First-principles data

With r²SCAN, we obtain for the (210) cubic perovskite MoBaO₃ surface an E_vac − EF of 2.37 eV. Calculations on Gd2MoO6 [I-42m] (at 4 GPa) with HSE06 yield a calculated bandgap of 4.67 eV. Measurements on Gd2MoO6 (C2/c) at ambient pressure find a band gap of 3.28 eV (powder, absorption edge from reflection spectrum). With r²SCAN, we obtain for V₁₁BiBa₁₈O₄₈ [Cm] a volumetric mass density of 5.30 g/cm³, a signed distance to the hull of all other phases (positive above) of 12 meV atom⁻¹ and a cohesive energy per atom of 5.95 eV atom⁻¹. Calculations on Sc2Ti2N3 [C2/m] with r²SCAN yield an absorption cross section per unit volume of a small sphere in water from 400 to 700 nm of 21 μm²/μm³ and an absorption cross section per unit volume of a small sphere in water from 700 to 1350 nm of 8.0 μm²/μm³. Calculations on MnGdRbTe₃ [Cmcm] with r2SCAN+rVV10 yield a Vzz(Rb) of -0.36 ×10²¹ V/m², a rubidium electric field gradient (EFG) asymmetry parameter of 0.81, a Rb NQCC (absolute value) of 1.17 MHz, a Rb NQR frequency ν_NQR (highest line) of 0.645 MHz, a Vzz(Gd) of 5.49 ×10²¹ V/m² and a gadolinium electric field gradient (EFG) asymmetry parameter of 0.06. Calculations on Pt₂Te₃ [R3̄m] with LDA yield an average volume per atom of 23.3 Å3/atom. In the lab, it shows a volume of 23.54 Å³/atom (diffraction). Calculations on CeLaBr₅ [P2₁/m] with r2SCAN+U yield a depth of the other spin channel's band edge below the valence band maximum of 3.16 eV and a width of the fully spin-polarized energy window above the CBM of 0.08 eV. Calculations on La2Ag2O2TeSe [P4mm] with r²SCAN yield a B0 of 71 GPa. Calculations on BI₃ [P6₃/m] with rev-vdW-DF2 yield a magnetization M of 0.00 μ_B/atom. With HSE06, we obtain for GaAgSi₂AsP₃ [P1] a calculated bandgap of 1.53 eV. With the study of a defect (r2SCAN+rVV10, against HSE06's band edges), we obtain for the point defect B_Sn in SnMgAsP [I2₁2₁2₁] an E_form (mid-gap Fermi level, growth conditions favoring the defect) of 2.37 eV. With r2SCAN+rVV10, we obtain for Cs4CaGe3Br12 [Im-3m] an average Bader charge of Cs of 0.87 e, an average Bader charge of Ca of 1.53 e, an average Bader charge of Ge of 1.02 e and an average Bader charge of Br of -0.67 e. With r2SCAN+rVV10, we obtain for InSb₂Se [P2₁/m] a B0 of 32 GPa. With rev-vdW-DF2, we obtain for Bi₆Se₄S₂Te₃ [P1̄] an average volume per atom of 30.3 Å3/atom. With HSE06 + SOC, we obtain for the In₀.₂₅Ga₀.₇₅As₀.₁₈₇₅Sb₀.₈₁₂₅–AlSb heterointerface, (001) orientation, at the in-plane lattice constant of GaSb a conduction-band offset (AlSb minus In₀.₂₅Ga₀.₇₅As₀.₁₈₇₅Sb₀.₈₁₂₅) of 0.734 eV, a valence-band offset (In₀.₂₅Ga₀.₇₅As₀.₁₈₇₅Sb₀.₈₁₂₅ minus AlSb) of 0.387 eV, a calculated band gap Eg of In₀.₂₅Ga₀.₇₅As₀.₁₈₇₅Sb₀.₈₁₂₅ of 0.335 eV and a calculated band gap Eg of AlSb of 1.46 eV. With r2SCAN+rVV10 with HSE06 band edges, we obtain for NiAl(110)/polar orthorhombic hafnia-type ZrO₂(210) an electron injection barrier of 1.82 eV. Calculations on the point defect V_Zn⁰ (next to 2 Pd and 10 Zn) in Zn₈Pd [I4/mmm] (supercell size: 27 atoms, chemical potential limit: Zn-rich) with PBEsol yield a formation energy of 0.41 eV. With r2SCAN+U+rVV10, we obtain for WI₂Cl₂ [Cmmm] an average Bader charge of W of 1.69 e, an average Bader charge of I of -0.27 e and an average Bader charge of Cl of -0.58 e. With r²SCAN, we obtain for In₃CuLa₃ [C2/m] a bulk resistivity times mean free path along the axis where the product is largest of 62.0 ×10⁻¹⁶ Ω m². With r²SCAN, we obtain for Na₂S₅ [Pba2] a ΔEf of -0.61 eV atom⁻¹. Experimentally, Na2S5 (Pnma) has a formation enthalpy of -0.61 eV/atom (powder, 298.15 K, experimental value quoted from the National Bureau of Standards tables). With r2SCAN+rVV10, we obtain for the (101) SnLi₂Se₃ surface [Cc] a surface energy σ of 0.54 J m⁻². Calculations on Ag2PtHfO5 [P21/m] with r²SCAN yield a volumetric mass density of 9.01 g/cm³ and a cohesive energy per atom of 4.98 eV atom⁻¹. Calculations on amorphous NiIrTaP (atomic ratio Ni:Ir:Ta:P = 55:18:9:18) with r²SCAN (remark: a learned potential made the glass) yield a specific mass of 12.0 g/cm³. Calculations on the (111) surface of vacancy-ordered double perovskite Rb2HfCl6 [Fm-3m] (5.8 Å film) with PBEsol yield a surface energy σ of 0.06 J m⁻². With r2SCAN+rVV10, we obtain for amorphous GeSbSe (atomic ratio Ge:Sb:Se = 14:22:64) (remark: a learned potential made the glass; its conductivities tend to be high) a minimum thermal conductivity κ_min at 300 K from the Cahill model of 0.25 W/(m K), a high-T Cahill-Watson-Pohl minimum thermal conductivity of 0.25 W/(m K), a P-wave velocity VP of 2.15 km/s and a transverse sound velocity of 1.15 km/s. With r²SCAN, we obtain for Al₂ZnTa [I4/mmm] a density of states N(E) averaged over approximately EF ± 0.2 eV of 0.371 states/eV per atom, an average vF of 5.211 10⁵ m/s, a Drude plasma energy ħω_p averaged over directions of 4.281 eV, a bare in-plane plasma frequency ωp,ab of 4.426 eV, an unscreened plasma frequency along c of 3.973 eV and an orientationally averaged ρλ figure of merit of 15.13 10⁻¹⁶ Ω m². With r2SCAN with HSE06 band edges, we obtain for the point defect Li_Pb in 4BS (Pb₅O₈S) (4e Wyckoff site, (x, y, z) = (0.38, 0.06, 0.62)) (remark: further charges may be stable) an acceptor level (0/-) above Ev of 0.73 eV and an acceptor level (0/-) below Ec of 2.71 eV. Calculations on GaAu₂Pd₄ [P1] with r²SCAN yield an average atomic basin volume of palladium from Bader analysis of 15.7 Å3, an average atomic basin volume of gold from Bader analysis of 17.7 Å3 and an average atomic basin volume of gallium from Bader analysis of 11.6 Å3. With r²SCAN, we obtain for GaAuSc₂ [P4/mmm] a free-carrier plasma frequency of 4.24 eV, an RMS Fermi velocity of 5.08 ×10⁵ m/s, a ρ0λ product of 14.5 ×10⁻¹⁶ Ω m², a smallest intraband plasma frequency of 4.13 eV, a maximum plasma frequency of 4.43 eV and a product of resistivity and electron mean free path along the most favourable axis of 12.6 ×10⁻¹⁶ Ω m². Calculations on Si on N's site in MgB9N [R-3m] with the study of a defect (r2SCAN, against HSE06's band edges) yield an E_form (mid-gap Fermi level, growth conditions favoring the defect) of 3.88 eV and a defect formation energy at mid-gap on the lowest-energy site under the most favorable growth conditions of 3.88 eV. With HSE06 + SOC, we obtain for electrons in SnS [Cmcm] a Seebeck coefficient (1e+18 cm⁻³ doping, 900 K) of -602 μV/K, a Seebeck coefficient (1e+19 cm⁻³ doping, 900 K) of -405 μV/K, a Seebeck coefficient (1e+20 cm⁻³ doping, 900 K) of -216 μV/K and a Seebeck coefficient (1e+21 cm⁻³ doping, 900 K) of -91 μV/K. With r²SCAN, we obtain for Pt₂Si [I4/mmm] an imaginary part of the dielectric constant due to interband transitions at 3 eV of 9.3 and an imaginary part of the dielectric constant due to interband transitions at 5 eV of 8.3.